Computed values

According to r²SCAN, WMoMn$_{2}$P$_{4}$ (P$\bar{6}$m2) has an unscreened plasma energy of the conduction electrons of 2.98 eV, a minimum unscreened plasma energy over polarizations of 2.79 eV, a lowest plasmon frequency of 21.95 eV, a solar absorptance of an opaque sample of 48 %, a T$_{vis}$ of a 10 nm film of 22 % and a width of the hyperbolic region of 0.00 eV.
According to r²SCAN, CuPbSb (P213) has a V/N of 24 Å3/atom.
At the r²SCAN level, ZrOSe (P2$_{1}$3) shows a principal component of the electric field gradient at the zirconium site of 5.09 ×10²¹ V/m², a Zr-site field-gradient asymmetry parameter of 0.00, an absolute value of eQV_zz/h at the zirconium nucleus of 21.6 MHz, a max. NQR freq. (Zr) of 6.49 MHz, a principal component of the electric field gradient at the oxygen site of -3.10 ×10²¹ V/m² and an O-site field-gradient asymmetry parameter of 0.00.
At the r2SCAN+rVV10 with HSE06 band edges level, a Mg-on-Sc substitution in BiScTe$_{3}$ (R3m) (Δμ at the growth limit of lowest defect ΔH$_{f}$) shows an E$_{form}$ at the VBM (q = 0) of 0.52 eV and an E$_{form}$ at the VBM (q = -1) of 0.53 eV.
At the r²SCAN level, Eu(SeO3)Cl (Pnma) shows a vibrational free energy at 50 K of 53 meV/atom, a vibrational free energy at 100 K of 49 meV/atom, a vibrational free energy at 200 K of 33 meV/atom, a vibrational free energy at 298 K of 7 meV/atom, a vibrational free energy at 600 K of -108 meV/atom and a vibrational free energy at 1000 K of -318 meV/atom.
At the r2SCAN with HSE06 band edges level, the La$_{5}$Si$_{3}$/Si(111) metal-semiconductor junction, with Ga segregation (remark: this method failed its lab check) shows an electron injection barrier of 0.41 eV and a hole injection barrier of 0.71 eV.
According to r²SCAN, Y$_{4}$Ag$_{3}$Au (P4/mmm) has a minimum Y–Au interatomic distance of 3.10 Å and a minimum Y–Ag interatomic distance of 3.13 Å.
According to r2SCAN+rVV10, amorphous Si-La-Ca-O (cation ratio Si:La:Ca = 58:30:12) (remark: a learned potential made the glass) has a harmonic vibrational heat capacity per unit mass at 500 K of 0.631 kJ/(kg K) and a harmonic vibrational heat capacity per unit mass at 600 K of 0.662 kJ/(kg K).
According to r2SCAN+U and HSE06, MnFe(PO$_{4}$)$_{2}$ (Pmc2$_{1}$) has a maximum polar-mode LO frequency ω$_{LO}$ of 1227 1/cm.
At the a dielectric-dependent hybrid with spin–orbit coupling level, LaAl0.25Y0.75O3/PbZr0.25Hf0.75O3 on PbZr0.25Hf0.75O3(001) shows a VBO (first layer − the second layer) of -0.435 eV, a computed E$_{g}$(first layer) of 6.599 eV and a computed E$_{g}$(second layer) of 3.499 eV.
At the r²SCAN level, NiPd$_{4}$AlP (P4/mmm) shows a real part of the dielectric constant at a wavelength of 633 nm of -11 and an imaginary part of the dielectric function at 633 nm of 24.
At the GGA-PBEsol level, Mg$_{2}$MnN$_{3}$ (P$\bar{1}$) (uniaxial [001] strain of -3%) shows a longest N bond length in the first coordination shell of 1.813 Å and a mean transverse strain ε$_{trans}$ of 1.979 %.
According to r2SCAN+rVV10, EuMg$_{2}$Bi$_{2}$ (P$\bar{3}$m1) has a separation of the two highest valence bands in the VBM spin channel of 0.00 eV.
At the PET-OMat-S (machine-learned potential) level, Nb$_{3}$Cu (Pm$\bar{3}$n) (with the lattice vectors of Nb$_{3}$Au) shows an arithmetic mean of the Voigt and Reuss shear moduli of 48.52 GPa, a VRH Young's modulus of 129.1 GPa, a c$_{11}$ of 239.6 GPa, a c$_{12}$ of 71.09 GPa, a c$_{44}$ of 32.95 GPa and an isotropic Poisson ratio (VRH) of 0.331.
According to r²SCAN, Ni$_{2}$Zn$_{2}$Ga (C2/m) has a principal component of the electric field gradient at the nickel site of -2.21 ×10²¹ V/m², a Ni-site field-gradient asymmetry parameter of 0.31, an absolute value of eQV_zz/h at the nickel nucleus of 8.64 MHz, a max. NQR freq. (Ni) of 4.39 MHz, a principal component of the electric field gradient at the zinc site of 1.49 ×10²¹ V/m² and a Zn-site field-gradient asymmetry parameter of 0.56.
Experiment gives NaBeSb (P63/mmc) a volume of 23.10 Å³/atom (diffraction). At the GGA-PBEsol level, NaBeSb (P6$_{3}$/mmc) shows a V/N of 23 Å3/atom.